Task: estimate the r2SCAN+U+rVV10 result for Tl2VBr2Cl4 (space group C2/m).
Answer: isochoric molar heat capacity at 50 K 109.8 J/(mol K), isochoric molar heat capacity at 100 K 164.7 J/(mol K), isochoric molar heat capacity at 200 K 203.4 J/(mol K), isochoric molar heat capacity at 298 K 214.2 J/(mol K), isochoric molar heat capacity at 600 K 221.4 J/(mol K) and isochoric molar heat capacity at 1000 K 223.2 J/(mol K)

Task: estimate the r2SCAN+rVV10 result for C<sub>4</sub>H<sub>3</sub>KN<sub>2</sub>O<sub>4</sub> (space group C2/c, No. 15).
Answer: isochoric molar heat capacity at 50 K 46 J/(mol K), isochoric molar heat capacity at 100 K 88 J/(mol K), isochoric molar heat capacity at 200 K 136 J/(mol K), isochoric molar heat capacity at 298 K 172 J/(mol K), isochoric molar heat capacity at 600 K 249 J/(mol K) and isochoric molar heat capacity at 1000 K 295 J/(mol K)

Task: estimate the r2SCAN meta-GGA result for vysotskite (PdS) (space group P4<sub>2</sub>/m, No. 84).
Answer: isochoric molar heat capacity at 50 K 10.0 J/(mol K), isochoric molar heat capacity at 100 K 23.4 J/(mol K), isochoric molar heat capacity at 200 K 38.6 J/(mol K), isochoric molar heat capacity at 298 K 44.2 J/(mol K), isochoric molar heat capacity at 600 K 48.4 J/(mol K) and isochoric molar heat capacity at 1000 K 49.4 J/(mol K)
In experiments on PdS (P42/m), the heat capacity is 43.64 J/(mol K) (298.15 K, adiabatic).

Q: What does r2SCAN meta-GGA give for CuPrS2 (space group P2_1/c)?
A: The isochoric molar heat capacity at 50 K is 30.0 J/(mol K), the isochoric molar heat capacity at 100 K is 61.2 J/(mol K), the isochoric molar heat capacity at 200 K is 86.0 J/(mol K), the isochoric molar heat capacity at 298 K is 93.2 J/(mol K), the isochoric molar heat capacity at 600 K is 98.0 J/(mol K) and the isochoric molar heat capacity at 1000 K is 99.2 J/(mol K).

Q: What does r2SCAN meta-GGA give for NbP<sub>2</sub>O<sub>7</sub> (space group P2<sub>1</sub>, No. 4)?
A: The isochoric molar heat capacity at 50 K is 25 J/(mol K), the isochoric molar heat capacity at 100 K is 62 J/(mol K), the isochoric molar heat capacity at 200 K is 120 J/(mol K), the isochoric molar heat capacity at 298 K is 157 J/(mol K), the isochoric molar heat capacity at 600 K is 213 J/(mol K) and the isochoric molar heat capacity at 1000 K is 234 J/(mol K).

Q: What does r2SCAN meta-GGA give for CaIn<sub>2</sub>O<sub>4</sub> (space group Cmcm, No. 63)?
A: The isochoric molar heat capacity at 50 K is 21.0 J/(mol K), the isochoric molar heat capacity at 100 K is 60.2 J/(mol K), the isochoric molar heat capacity at 200 K is 116.2 J/(mol K), the isochoric molar heat capacity at 298 K is 142.1 J/(mol K), the isochoric molar heat capacity at 600 K is 165.2 J/(mol K) and the isochoric molar heat capacity at 1000 K is 170.8 J/(mol K).

Task: estimate the r2SCAN+U result for SrCr2O4 (space group Pmmn).
Answer: isochoric molar heat capacity at 50 K 14.0 J/(mol K), isochoric molar heat capacity at 100 K 42.7 J/(mol K), isochoric molar heat capacity at 200 K 99.4 J/(mol K), isochoric molar heat capacity at 298 K 130.9 J/(mol K), isochoric molar heat capacity at 600 K 161.7 J/(mol K) and isochoric molar heat capacity at 1000 K 169.4 J/(mol K)

Q: What does r2SCAN+U give for MnFeSbO<sub>6</sub> (space group P4<sub>2</sub>nm, No. 102)?
A: The isochoric molar heat capacity at 50 K is 12.6 J/(mol K), the isochoric molar heat capacity at 100 K is 50.4 J/(mol K), the isochoric molar heat capacity at 200 K is 120.6 J/(mol K), the isochoric molar heat capacity at 298 K is 161.1 J/(mol K), the isochoric molar heat capacity at 600 K is 204.3 J/(mol K) and the isochoric molar heat capacity at 1000 K is 216.9 J/(mol K).

Task: estimate the r2SCAN meta-GGA result for Li<sub>2</sub>U<sub>3</sub>O<sub>7</sub>(PO<sub>4</sub>)<sub>2</sub> (space group I4<sub>1</sub>/amd, No. 141).
Answer: isochoric molar heat capacity at 50 K 86 J/(mol K), isochoric molar heat capacity at 100 K 194 J/(mol K), isochoric molar heat capacity at 200 K 319 J/(mol K), isochoric molar heat capacity at 298 K 389 J/(mol K), isochoric molar heat capacity at 600 K 488 J/(mol K) and isochoric molar heat capacity at 1000 K 524 J/(mol K)

Task: estimate the r2SCAN meta-GGA result for BiCu<sub>3</sub>S<sub>4</sub> (space group I-42m, No. 121).
Answer: isochoric molar heat capacity at 50 K 63.2 J/(mol K), isochoric molar heat capacity at 100 K 120.0 J/(mol K), isochoric molar heat capacity at 200 K 170.4 J/(mol K), isochoric molar heat capacity at 298 K 185.6 J/(mol K), isochoric molar heat capacity at 600 K 196.0 J/(mol K) and isochoric molar heat capacity at 1000 K 198.4 J/(mol K)

Task: estimate the r2SCAN meta-GGA result for GeO2 (space group Ama2).
Answer: isochoric molar heat capacity at 50 K 10.2 J/(mol K), isochoric molar heat capacity at 100 K 23.4 J/(mol K), isochoric molar heat capacity at 200 K 41.4 J/(mol K), isochoric molar heat capacity at 298 K 52.2 J/(mol K), isochoric molar heat capacity at 600 K 66.6 J/(mol K) and isochoric molar heat capacity at 1000 K 71.4 J/(mol K)
When GeO2 (hexagonal, P3121) is measured, the heat capacity is 52.1 J/(mol K).

Task: estimate the r2SCAN meta-GGA result for PtAg<sub>3</sub> (space group Pm-3m, No. 221).
Answer: isochoric molar heat capacity at 50 K 46.0 J/(mol K), isochoric molar heat capacity at 100 K 79.2 J/(mol K), isochoric molar heat capacity at 200 K 94.0 J/(mol K), isochoric molar heat capacity at 298 K 97.2 J/(mol K), isochoric molar heat capacity at 600 K 99.2 J/(mol K) and isochoric molar heat capacity at 1000 K 99.6 J/(mol K)

Q: What does r2SCAN+rVV10 give for PbFCl-type CaHBr?
A: The isochoric molar heat capacity at 50 K is 18.3 J/(mol K), the isochoric molar heat capacity at 100 K is 35.7 J/(mol K), the isochoric molar heat capacity at 200 K is 46.8 J/(mol K), the isochoric molar heat capacity at 298 K is 53.4 J/(mol K), the isochoric molar heat capacity at 600 K is 65.7 J/(mol K) and the isochoric molar heat capacity at 1000 K is 71.1 J/(mol K).

Task: estimate the r2SCAN meta-GGA result for Nd<sub>2</sub>AlO<sub>3</sub>N (space group I4mm, No. 107).
Answer: isochoric molar heat capacity at 50 K 21.0 J/(mol K), isochoric molar heat capacity at 100 K 56.7 J/(mol K), isochoric molar heat capacity at 200 K 107.8 J/(mol K), isochoric molar heat capacity at 298 K 135.1 J/(mol K), isochoric molar heat capacity at 600 K 162.4 J/(mol K) and isochoric molar heat capacity at 1000 K 170.1 J/(mol K)

Q: What does r2SCAN+U give for double perovskite La<sub>2</sub>CoMnO<sub>6</sub> (space group P2<sub>1</sub>/c, No. 14)?
A: The isochoric molar heat capacity at 50 K is 32 J/(mol K), the isochoric molar heat capacity at 100 K is 86 J/(mol K), the isochoric molar heat capacity at 200 K is 163 J/(mol K), the isochoric molar heat capacity at 298 K is 200 J/(mol K), the isochoric molar heat capacity at 600 K is 235 J/(mol K) and the isochoric molar heat capacity at 1000 K is 244 J/(mol K).

Q: What does r2SCAN meta-GGA give for BaGaAlO<sub>4</sub> (space group C2, No. 5)?
A: The isochoric molar heat capacity at 50 K is 31.5 J/(mol K), the isochoric molar heat capacity at 100 K is 63.0 J/(mol K), the isochoric molar heat capacity at 200 K is 105.0 J/(mol K), the isochoric molar heat capacity at 298 K is 130.2 J/(mol K), the isochoric molar heat capacity at 600 K is 159.6 J/(mol K) and the isochoric molar heat capacity at 1000 K is 168.7 J/(mol K).

Task: estimate the r2SCAN meta-GGA result for Gd(SO<sub>4</sub>)(OH) (space group P2<sub>1</sub>/c, No. 14).
Answer: isochoric molar heat capacity at 50 K 23.2 J/(mol K), isochoric molar heat capacity at 100 K 56.8 J/(mol K), isochoric molar heat capacity at 200 K 98.4 J/(mol K), isochoric molar heat capacity at 298 K 124.8 J/(mol K), isochoric molar heat capacity at 600 K 164.8 J/(mol K) and isochoric molar heat capacity at 1000 K 181.6 J/(mol K)

Q: What does r2SCAN+U give for ScMoO<sub>4</sub> (space group Pbcn, No. 60)?
A: The isochoric molar heat capacity at 50 K is 10.8 J/(mol K), the isochoric molar heat capacity at 100 K is 40.2 J/(mol K), the isochoric molar heat capacity at 200 K is 87.6 J/(mol K), the isochoric molar heat capacity at 298 K is 112.8 J/(mol K), the isochoric molar heat capacity at 600 K is 138.6 J/(mol K) and the isochoric molar heat capacity at 1000 K is 145.2 J/(mol K).

Task: estimate the r2SCAN meta-GGA result for B20 MnSi (space group P2<sub>1</sub>3, No. 198).
Answer: isochoric molar heat capacity at 50 K 3.8 J/(mol K), isochoric molar heat capacity at 100 K 18.2 J/(mol K), isochoric molar heat capacity at 200 K 36.2 J/(mol K), isochoric molar heat capacity at 298 K 42.8 J/(mol K), isochoric molar heat capacity at 600 K 48.0 J/(mol K) and isochoric molar heat capacity at 1000 K 49.2 J/(mol K)
In the lab, it shows a heat capacity of 45.9 J/(mol K) (B20, 298.15 K).

Q: What does r2SCAN+rVV10 give for BaC<sub>2</sub>S<sub>2</sub>O<sub>6</sub>F<sub>6</sub> (space group C2/c, No. 15)?
A: The isochoric molar heat capacity at 50 K is 87 J/(mol K), the isochoric molar heat capacity at 100 K is 146 J/(mol K), the isochoric molar heat capacity at 200 K is 221 J/(mol K), the isochoric molar heat capacity at 298 K is 272 J/(mol K), the isochoric molar heat capacity at 600 K is 357 J/(mol K) and the isochoric molar heat capacity at 1000 K is 396 J/(mol K).

Task: estimate the r2SCAN meta-GGA result for SrMgZnF6 (space group P-31c).
Answer: isochoric molar heat capacity at 50 K 38.7 J/(mol K), isochoric molar heat capacity at 100 K 95.4 J/(mol K), isochoric molar heat capacity at 200 K 164.7 J/(mol K), isochoric molar heat capacity at 298 K 192.6 J/(mol K), isochoric molar heat capacity at 600 K 216.0 J/(mol K) and isochoric molar heat capacity at 1000 K 221.4 J/(mol K)

Q: What does r2SCAN+rVV10 give for C6H8MnO4 (space group C2/c)?
A: The isochoric molar heat capacity at 50 K is 38 J/(mol K), the isochoric molar heat capacity at 100 K is 87 J/(mol K), the isochoric molar heat capacity at 200 K is 148 J/(mol K), the isochoric molar heat capacity at 298 K is 192 J/(mol K), the isochoric molar heat capacity at 600 K is 298 J/(mol K) and the isochoric molar heat capacity at 1000 K is 372 J/(mol K).

Task: estimate the r2SCAN meta-GGA result for Ba3ZnNb2O9 (space group P-3m1).
Answer: isochoric molar heat capacity at 50 K 64 J/(mol K), isochoric molar heat capacity at 100 K 156 J/(mol K), isochoric molar heat capacity at 200 K 260 J/(mol K), isochoric molar heat capacity at 298 K 308 J/(mol K), isochoric molar heat capacity at 600 K 354 J/(mol K) and isochoric molar heat capacity at 1000 K 366 J/(mol K)

Task: estimate the r2SCAN meta-GGA result for BaSr2AlO4F (space group I4/mcm).
Answer: isochoric molar heat capacity at 50 K 36.9 J/(mol K), isochoric molar heat capacity at 100 K 96.3 J/(mol K), isochoric molar heat capacity at 200 K 157.5 J/(mol K), isochoric molar heat capacity at 298 K 184.5 J/(mol K), isochoric molar heat capacity at 600 K 212.4 J/(mol K) and isochoric molar heat capacity at 1000 K 219.6 J/(mol K)

Task: estimate the r2SCAN meta-GGA result for TiRuP (space group P-62m, No. 189).
Answer: isochoric molar heat capacity at 50 K 12.6 J/(mol K), isochoric molar heat capacity at 100 K 35.1 J/(mol K), isochoric molar heat capacity at 200 K 58.2 J/(mol K), isochoric molar heat capacity at 298 K 66.3 J/(mol K), isochoric molar heat capacity at 600 K 72.6 J/(mol K) and isochoric molar heat capacity at 1000 K 74.1 J/(mol K)

Q: What does r2SCAN+U give for Ti7O13 (space group P-1)?
A: The isochoric molar heat capacity at 50 K is 28 J/(mol K), the isochoric molar heat capacity at 100 K is 118 J/(mol K), the isochoric molar heat capacity at 200 K is 284 J/(mol K), the isochoric molar heat capacity at 298 K is 372 J/(mol K), the isochoric molar heat capacity at 600 K is 460 J/(mol K) and the isochoric molar heat capacity at 1000 K is 484 J/(mol K).

Task: estimate the r2SCAN meta-GGA result for Hg<sub>3</sub>S<sub>2</sub>F<sub>2</sub> (space group I2<sub>1</sub>3, No. 199).
Answer: isochoric molar heat capacity at 50 K 78.4 J/(mol K), isochoric molar heat capacity at 100 K 119.7 J/(mol K), isochoric molar heat capacity at 200 K 153.3 J/(mol K), isochoric molar heat capacity at 298 K 163.8 J/(mol K), isochoric molar heat capacity at 600 K 171.5 J/(mol K) and isochoric molar heat capacity at 1000 K 173.6 J/(mol K)

Q: What does r2SCAN meta-GGA give for NiSi (space group Pmmn, No. 59)?
A: The isochoric molar heat capacity at 50 K is 5.6 J/(mol K), the isochoric molar heat capacity at 100 K is 20.4 J/(mol K), the isochoric molar heat capacity at 200 K is 37.6 J/(mol K), the isochoric molar heat capacity at 298 K is 43.6 J/(mol K), the isochoric molar heat capacity at 600 K is 48.2 J/(mol K) and the isochoric molar heat capacity at 1000 K is 49.2 J/(mol K).
In the lab, NiSi (Pnma) shows a heat capacity of 45.63 J/(mol K) (293 K).

Task: estimate the r2SCAN meta-GGA result for GaCr<sub>3</sub>HfSe<sub>8</sub> (space group R3m, No. 160).
Answer: isochoric molar heat capacity at 50 K 90 J/(mol K), isochoric molar heat capacity at 100 K 203 J/(mol K), isochoric molar heat capacity at 200 K 283 J/(mol K), isochoric molar heat capacity at 298 K 304 J/(mol K), isochoric molar heat capacity at 600 K 320 J/(mol K) and isochoric molar heat capacity at 1000 K 322 J/(mol K)

Task: estimate the r2SCAN meta-GGA result for MgO (space group P63/mmc).
Answer: isochoric molar heat capacity at 50 K 1.0 J/(mol K), isochoric molar heat capacity at 100 K 8.2 J/(mol K), isochoric molar heat capacity at 200 K 26.8 J/(mol K), isochoric molar heat capacity at 298 K 36.8 J/(mol K), isochoric molar heat capacity at 600 K 46.0 J/(mol K) and isochoric molar heat capacity at 1000 K 48.4 J/(mol K)
Measurements on MgO (periclase, Fm-3m) find a heat capacity of 37.8 J/(mol K) (300 K).

Q: What does r2SCAN+rVV10 give for ordered Hg<sub>0.5</sub>Zn<sub>0.5</sub>Se<sub>0.5</sub>S<sub>0.5</sub> (space group R3m, No. 160)?
A: The isochoric molar heat capacity at 50 K is 19.4 J/(mol K), the isochoric molar heat capacity at 100 K is 33.0 J/(mol K), the isochoric molar heat capacity at 200 K is 44.0 J/(mol K), the isochoric molar heat capacity at 298 K is 47.0 J/(mol K), the isochoric molar heat capacity at 600 K is 49.2 J/(mol K) and the isochoric molar heat capacity at 1000 K is 49.6 J/(mol K).

Task: estimate the r2SCAN+rVV10 result for ReO<sub>3</sub>Cl (space group P2<sub>1</sub>/c, No. 14).
Answer: isochoric molar heat capacity at 50 K 34.5 J/(mol K), isochoric molar heat capacity at 100 K 57.0 J/(mol K), isochoric molar heat capacity at 200 K 82.0 J/(mol K), isochoric molar heat capacity at 298 K 94.5 J/(mol K), isochoric molar heat capacity at 600 K 113.0 J/(mol K) and isochoric molar heat capacity at 1000 K 120.0 J/(mol K)